Computed values

formula, symmetry, system, theory, remark, result, lab value
CsBr4Cl, P2_1/m, -, r2SCAN+rVV10, -, magnetic moment per atom 0.00 μB per atom, -
YAu2, I4/mmm, using the ScAu2 cell parameters, DFT (PBEsol), -, density of states N(E) averaged over approximately EF ± 0.2 eV 0.332 states/eV per atom; avg. Fermi velocity vF 6.825 10⁵ m/s, -
Cs2NbVN4, F-43m, -, DFT (PBE), -, computed smallest direct gap 1.03 eV, -
Mo2O5, C2/c, -, r2SCAN+U, -, heat of formation -1.94 eV/atom, -
MgCd5S6, P31m, uniaxially strained by +1% along [0001], r2SCAN meta-GGA, -, direction-averaged hole mass mh (harmonic mean) 0.489 m_e; strain-induced change in total energy 0.442 meV atom⁻¹; uniaxial tensile stress (negative in compression) 0.669 GPa, -
KVMoO6, Cm, -, HSE06 hybrid DFT, -, computed smallest direct gap 4.31 eV, -
TlFe2CrO6, R3, -, r2SCAN+U, -, mean atomic volume 11.0 Å3/atom, -
NiPt6Cu, Fm-3m, -, r2SCAN meta-GGA, -, density ρ 18.72 g/cm³; cohesion energy 5.44 eV/atom; DOS at the Fermi level 1.04 per eV per atom, -
CaCO3, P2_1, -, r2SCAN meta-GGA, -, computed smallest direct gap 5.69 eV, -
K2SnF6, P31c, -, HSE06 hybrid DFT, -, computed Eg 7.87 eV, -
BiMnTaO6, P-31c, -, r2SCAN+U, -, density ρ 7.92 g/cm³, -
(NF4)(HF2), I-4m2, -, r2SCAN+D4, -, heat of formation -0.68 eV/atom, -
calcium overlayer separated from the (110) surface of GaAs by 3 planes of MgS, -, -, PBE, -, n-type barrier height φBn 0.780 eV; log₁₀(midgap DOS) 12.62 per eV and cm²; interfacial separation energy 1.24 J/m2, -
Mn2TiNbO6, R3, -, r2SCAN meta-GGA, -, density ρ 5.19 g/cm³; cohesion energy 6.05 eV/atom; DOS at the Fermi level 0.36 per eV per atom, -
ZnAlSbTe, Cc, -, r2SCAN meta-GGA, -, electronic contribution to the dielectric constant from r2SCAN 9.32, -
Sb2S3, R-3m, "sheet, 1 layer", PET-OMAD-S+D3(BJ) (machine-learned potential), -, cleavage energy 0.57 J/m2, -
FeTi2S4, C2/m, "(001) biaxial strain, ε = +1%", DFT (PBEsol), -, maximum first-shell S–neighbour separation r_max 2.467 Å; (001) out-of-plane strain -0.600 %, -
Li2CuO2, Immm, -, r2SCAN+rVV10, -, mean atomic volume 9.6 Å3/atom, volume = 9.80 Å³/atom (diffraction)
LaYSi2O7, C2, -, "PET-MAD, Reuss's bound at 300 K (on a structure that the potential relaxed and DFT didn't)", -, Reuss bulk modulus at 300 K from a machine-learning interatomic potential 118 GPa, -
Ta2O5, Cm, +3% shear deformation between [100] and [010], DFT-LDA, doubtful: the differences between the cells may be largely numerical noise or rounding, electron effective mass m* 2.26 m_e, -
K2PdBi2, Cmcm, -, r2SCAN+rVV10, -, magnetic moment per atom 0.00 μB per atom, -
zinc-blende BP, F-43m, -, DFT (PBEsol), -, "lattice thermal conductivity at 300 K, averaged over x, y and z 506.5 W/(m·K); directionally averaged lattice thermal conductivity at 300 K without isotope scattering 567.3 W/(m·K)", thermal conductivity = 350 W/(m K) (300 K)
V3Fe3C, Fd-3m, -, r2SCAN meta-GGA, -, "current spin polarization 3 %; minimum plasma frequency over all directions 2.19 eV; maximum directional plasma frequency ωp,max 2.19 eV; ρλ product 18.9 10⁻¹⁶ Ω m²; ρλ along the best axis 18.9 10⁻¹⁶ Ω m²; ρ0λ along the worst transport axis 18.9 10⁻¹⁶ Ω m²", -
TbS, Fm-3m, -, r2SCAN meta-GGA, -, density ρ 7.47 g/cm³; DOS at the Fermi level 0.42 per eV per atom, density = 7.56 g/cm³ (NaCl type)
CaY2C6, I4/mmm, "wavelength: 532, thickness: 10", "PBEsol, from the optical spectrum", -, Drude plasma frequency 5.02 eV, -
HgSe, R-3, -, r2SCAN meta-GGA, -, signed distance to the hull of all other phases (positive above) 64 meV atom⁻¹; cohesion energy 1.69 eV/atom, HgSe (F-43m): cohesive energy = 1.82 eV per atom (298 K)
WMoSe4, P-6m2, -, HSE06+D3, -, computed Eg 1.64 eV, "Mo0.5W0.5Se2 (monolayer, P63/mmc): optical gap = 1.57 eV (monolayer, 300 K, photoluminescence)"
PbSi2O5, Pmn2_1, -, DFT (PBE), -, density ρ 4.46 g/cm³; signed distance to the hull of all other phases (positive above) 55 meV atom⁻¹; cohesion energy 5.80 eV/atom, -
La2Bi2Ti3O12, Fmm2, -, r2SCAN meta-GGA, -, magnetic moment per atom 0.00 μB per atom, -
TiV4PdSb2, P-4m2, -, r2SCAN meta-GGA, -, bulk modulus K 124 GPa, -
CaGe3Se4, Pm, -, r2SCAN meta-GGA, -, density ρ 4.81 g/cm³; signed distance to the hull of all other phases (positive above) 72 meV atom⁻¹; cohesion energy 3.67 eV/atom, -
Ba2SrMoO6, P2_1/c, -, HSE06 hybrid DFT, -, computed smallest direct gap 3.68 eV, -